Calculated properties

Calculations on tetragonal PtCuAgF₆ (space group P4₂nm) with r2SCAN shifted to the HSE06 gap yield a refractive index at long wavelengths of 2.74, an electronic permittivity of 7.49, a refractive index at 589 nm of 2.74, a birefringence at long wavelengths of 0.384, a birefringence at 589 nm of 0.516 and an onset of direct absorption at 1 per μm of 1.39 eV. Calculations on monoclinic C₂₂H₁₆O₂ (space group Pc) with r2SCAN+rVV10 shifted to the HSE06 gap yield a refractive index at long wavelengths of 1.89, an electronic permittivity of 3.59, a refractive index at 589 nm of 1.99, a birefringence at long wavelengths of 0.430, a birefringence at 589 nm of 0.534 and a Abbe number of 10. Calculations on triclinic VSnTlF₆ (space group P1) with r2SCAN+U shifted to the HSE06 gap yield a refractive index at long wavelengths of 1.70, an electronic permittivity of 2.89, a refractive index at 589 nm of 1.73, a birefringence at long wavelengths of 0.056, a birefringence at 589 nm of 0.060 and a Abbe number of 39. With r2SCAN+U shifted to the HSE06 gap, we obtain for trigonal Na₂UP₂O₈ (space group P-3) a refractive index at long wavelengths of 1.61, an electronic permittivity of 2.60, a refractive index at 589 nm of 1.63, a birefringence at long wavelengths of 0.015, a birefringence at 589 nm of 0.016 and a Abbe number of 50. Calculations on hexagonal BN with r2SCAN+rVV10 shifted to the HSE06 gap yield a refractive index at long wavelengths of 1.93, an electronic permittivity of 3.73, a refractive index at 589 nm of 1.97, a birefringence at long wavelengths of 0.349, a birefringence at 589 nm of 0.376 and a Abbe number of 36. Experimentally, it has a refractive index of 1.8 (hexagonal (graphite-like), 300 K, infrared), an electronic permittivity of 4.95 (hexagonal, in the basal plane, 298 K, pyrolytic, infrared reflectance) and a size of the birefringence of 0.9 (hexagonal layered (hBN), single crystal, at 250 nm, optically negative, imaging spectroscopic ellipsometry). Calculations on triclinic C₉H₁₆N₃O₅P (space group P-1) with r2SCAN+rVV10 shifted to the HSE06 gap yield a refractive index at long wavelengths of 1.67, an electronic permittivity of 2.77, a refractive index at 589 nm of 1.69, a birefringence at long wavelengths of 0.202, a birefringence at 589 nm of 0.227 and a Abbe number of 32. With r2SCAN shifted to the HSE06 gap, we obtain for monoclinic CsAsIF₃ (space group C2/m) a refractive index at long wavelengths of 1.78, an electronic permittivity of 3.17, a refractive index at 589 nm of 1.83, a birefringence at long wavelengths of 0.137, a birefringence at 589 nm of 0.167 and a Abbe number of 20. Calculations on Li4CoCr3O8 (space group P2/m) with r2SCAN+U shifted to the HSE06 gap yield a refractive index at long wavelengths of 2.07, an electronic permittivity of 4.28, a refractive index at 589 nm of 2.12, a birefringence at long wavelengths of 0.163, a birefringence at 589 nm of 0.184 and a Abbe number of 27. With r2SCAN+U+rVV10 shifted to the HSE06 gap, we obtain for trigonal Fe₂TlBr₆Cl₂ (space group P-3) a refractive index at long wavelengths of 2.15, an electronic permittivity of 4.63, a refractive index at 589 nm of 3.00, a birefringence at long wavelengths of 0.006, a birefringence at 589 nm of 0.088 and an onset of direct absorption at 1 per μm of 1.77 eV. Calculations on monoclinic Nb₂NiCa₂O₈ (space group C2/c) with r2SCAN+U shifted to the HSE06 gap yield a refractive index at long wavelengths of 2.09, an electronic permittivity of 4.38, a refractive index at 589 nm of 2.15, a birefringence at long wavelengths of 0.053, a birefringence at 589 nm of 0.055 and a Abbe number of 30. Calculations on Ag7AlF12 (space group P-1) with r2SCAN shifted to the HSE06 gap yield a refractive index at long wavelengths of 2.52, an electronic permittivity of 6.37, a birefringence at long wavelengths of 1.158, a birefringence at 589 nm of 0.524 and an onset of direct absorption at 1 per μm of 1.19 eV. Calculations on Rb2MgSnTe4 (space group I-42m) with r2SCAN+rVV10 shifted to the HSE06 gap yield a refractive index at long wavelengths of 2.49, an electronic permittivity of 6.19, a refractive index at 589 nm of 2.81, a birefringence at long wavelengths of 0.230, a birefringence at 589 nm of 0.319 and an onset of direct absorption at 1 per μm of 2.47 eV. Calculations on orthorhombic URb₂Cl₅ (space group Pnma) with r2SCAN+U shifted to the HSE06 gap yield a refractive index at long wavelengths of 1.72, an electronic permittivity of 2.96, a refractive index at 589 nm of 1.75, a birefringence at long wavelengths of 0.017, a birefringence at 589 nm of 0.026 and a Abbe number of 26. With r2SCAN shifted to the HSE06 gap + spin-orbit coupling, we obtain for trigonal BiPbKBr₆ (space group P-31c) a refractive index at long wavelengths of 2.10, an electronic permittivity of 4.40, a refractive index at 589 nm of 2.25, a birefringence at long wavelengths of 0.034, a birefringence at 589 nm of 0.047 and a Abbe number of 8.4. Calculations on hexagonal Mo₂Rb₃Br₉ (space group P6₃/mmc) with r2SCAN+U+rVV10 shifted to the HSE06 gap yield a refractive index at long wavelengths of 1.94, an electronic permittivity of 3.76, a refractive index at 589 nm of 2.01, a birefringence at long wavelengths of 0.019, a birefringence at 589 nm of 0.023 and a Abbe number of 18. With r2SCAN+rVV10 shifted to the HSE06 gap, we obtain for cubic ordered Mg₀.₂₅Cd₀.₇₅Se (space group P-43m) a refractive index at long wavelengths of 2.37, an electronic permittivity of 5.60, a refractive index at 589 nm of 2.67, an onset of direct absorption at 1 per μm of 2.06 eV, a calculated onset above band gap of 0.02 eV and an onset of direct absorption at 10 per μm of 3.28 eV. With r2SCAN+rVV10 shifted to the HSE06 gap, we obtain for monoclinic NaRb₂Cs₃Br₆ (space group C2/m) a refractive index at long wavelengths of 1.63, an electronic permittivity of 2.66, a refractive index at 589 nm of 1.66, a birefringence at long wavelengths of 0.004, a birefringence at 589 nm of 0.004 and a Abbe number of 37. Calculations on triclinic CuCsCl₆ (space group P-1) with r2SCAN+rVV10 shifted to the HSE06 gap yield a refractive index at long wavelengths of 2.01, an electronic permittivity of 4.06, a refractive index at 589 nm of 2.05, a birefringence at long wavelengths of 0.146, a birefringence at 589 nm of 0.759 and an onset of direct absorption at 1 per μm of 1.97 eV. Calculations on orthorhombic NaSnHPO₄F (space group Pnma) with r2SCAN+rVV10 shifted to the HSE06 gap yield a refractive index at long wavelengths of 1.73, an electronic permittivity of 2.99, a refractive index at 589 nm of 1.76, a birefringence at long wavelengths of 0.069, a birefringence at 589 nm of 0.078 and a Abbe number of 31. With r2SCAN+rVV10 shifted to the HSE06 gap, we obtain for Nb3SIBr3Cl3 (space group P3m1) a refractive index at long wavelengths of 2.59, an electronic permittivity of 6.72, a refractive index at 589 nm of 2.45, a birefringence at long wavelengths of 0.397, a birefringence at 589 nm of 0.237 and an onset of direct absorption at 1 per μm of 1.68 eV. With r2SCAN+U+rVV10 shifted to the HSE06 gap, we obtain for triclinic V₆O₅F₁₉ (space group P1) a refractive index at long wavelengths of 1.82, an electronic permittivity of 3.32, a refractive index at 589 nm of 1.86, a birefringence at long wavelengths of 0.201, a birefringence at 589 nm of 0.216 and a Abbe number of 29. Calculations on Na4CrSbO6 (space group C2) with r2SCAN+U shifted to the HSE06 gap yield a refractive index at long wavelengths of 1.81, an electronic permittivity of 3.26, a refractive index at 589 nm of 1.84, a birefringence at long wavelengths of 0.078, a birefringence at 589 nm of 0.087 and a Abbe number of 35. With r2SCAN shifted to the HSE06 gap, we obtain for rhombohedral TcSrF₆ (space group R-3m) a refractive index at long wavelengths of 1.61, an electronic permittivity of 2.58, a refractive index at 589 nm of 1.62, a birefringence at long wavelengths of 0.047, a birefringence at 589 nm of 0.049 and a Abbe number of 59. Calculations on C16H28CuN4O14 (space group P-1) with r2SCAN+rVV10 shifted to the HSE06 gap yield a refractive index at long wavelengths of 1.63, an electronic permittivity of 2.67, a refractive index at 589 nm of 1.66, a birefringence at long wavelengths of 0.240, a birefringence at 589 nm of 0.256 and a Abbe number of 43. Calculations on tetragonal Sr₂Ba₂As₂O (space group I4/mmm) with r2SCAN+rVV10 shifted to the HSE06 gap yield a refractive index at long wavelengths of 2.67, an electronic permittivity of 7.15, a refractive index at 589 nm of 2.96, a birefringence at long wavelengths of 0.149, a birefringence at 589 nm of 0.015 and an onset of direct absorption at 1 per μm of 1.21 eV. With r2SCAN shifted to the HSE06 gap, we obtain for orthorhombic Cu₄CaSr₃O₈ (space group Pmmm) a refractive index at long wavelengths of 2.50, an electronic permittivity of 6.24, a refractive index at 589 nm of 2.90, a birefringence at long wavelengths of 0.805, a birefringence at 589 nm of 1.280 and an onset of direct absorption at 1 per μm of 2.74 eV. Calculations on triclinic MnCuO₃ (space group P-1) with r2SCAN+U shifted to the HSE06 gap yield a refractive index at long wavelengths of 2.60, an electronic permittivity of 6.76, a refractive index at 589 nm of 2.85, a birefringence at long wavelengths of 0.169, a birefringence at 589 nm of 0.298 and an onset of direct absorption at 1 per μm of 2.47 eV. Calculations on monoclinic UKCsS₃ (space group C2/c) with r2SCAN+rVV10 shifted to the HSE06 gap yield a refractive index at long wavelengths of 1.96, an electronic permittivity of 3.84, a refractive index at 589 nm of 2.05, a birefringence at long wavelengths of 0.155, a birefringence at 589 nm of 0.222 and an onset of direct absorption at 1 per μm of 2.56 eV. With r2SCAN shifted to the HSE06 gap, we obtain for orthorhombic BaRb₄Si₃O₉ (space group Ama2) a refractive index at long wavelengths of 1.62, an electronic permittivity of 2.62, a refractive index at 589 nm of 1.63, a birefringence at long wavelengths of 0.004, a birefringence at 589 nm of 0.004 and a Abbe number of 65. With r2SCAN shifted to the HSE06 gap, we obtain for monoclinic HfMgNa₂Se₄ (space group P2/m) a refractive index at long wavelengths of 2.51, an electronic permittivity of 6.29, a refractive index at 589 nm of 2.58, a birefringence at long wavelengths of 0.238, a birefringence at 589 nm of 0.427 and an onset of direct absorption at 1 per μm of 1.76 eV. Calculations on monoclinic C₅H₂F₄N₂ (space group P2₁/c) with r2SCAN+rVV10 shifted to the HSE06 gap yield a refractive index at long wavelengths of 1.70, an electronic permittivity of 2.90, a refractive index at 589 nm of 1.75, a birefringence at long wavelengths of 0.482, a birefringence at 589 nm of 0.543 and a Abbe number of 23. Calculations on triclinic C₂₂H₁₈CdN₈O₈ (space group P-1) with r2SCAN+rVV10 shifted to the HSE06 gap yield a refractive index at long wavelengths of 1.83, an electronic permittivity of 3.34, a refractive index at 589 nm of 1.89, a birefringence at long wavelengths of 0.392, a birefringence at 589 nm of 0.462 and a Abbe number of 18.